C₁₉H₁₄F₆N₂ (space group P1̄, triclinic) was studied in r2SCAN+D3(BJ) (remark: doubtful: the cell isn't fully relaxed), where its volume equals 10.0 Å³ per atom. As measured, it has a volume of 10.38 Å³/atom (90 K, diffraction).
CaMn(BO3)2 (space group R-3) was studied in r2SCAN+U, where its bulk modulus equals 137 GPa.
the interface of Zn₀.₆₂₅Cd₀.₃₇₅Se₀.₃₁₂₅Te₀.₆₈₇₅ with InP₀.₆₈₇₅Sb₀.₃₁₂₅ grown on GaSb(110) was studied in HSE06+SOC, where its hole barrier from the first layer into the second equals -0.369 eV and its calculated first layer's gap equals 1.459 eV.
ZrTiTc (space group P3m1, trigonal) was studied in GGA-PBEsol, where its shear modulus equals 58 GPa and its Young's modulus equals 155 GPa.
Within r2SCAN+U, YbPuGe₂O₇ (space group C2, monoclinic) is found to have a magnetisation of 0.30 T and a spin polarisation at Fermi level of 100 %.
Within r2SCAN+SOC, TlGaOS (space group Pca2₁, orthorhombic) is found to have a valence spin splitting of 0.00 meV and a conduction spin splitting of 48 meV.
Within v2-sregTM, the (110) surface of SrMg3La2 (space group P4/mmm) (5.6 Å film) is found to have a calculated band gap of 0.00 eV.
Within r2SCAN+rVV10, K₃Y₂US₆ (space group C2/m, monoclinic) is found to have an effective density of valence states at 300 K of 6.1e+20 per cm³, a distance to the next valence band of its spin of 0.00 eV and a distance to the valence top of the other spin of 2.61 eV.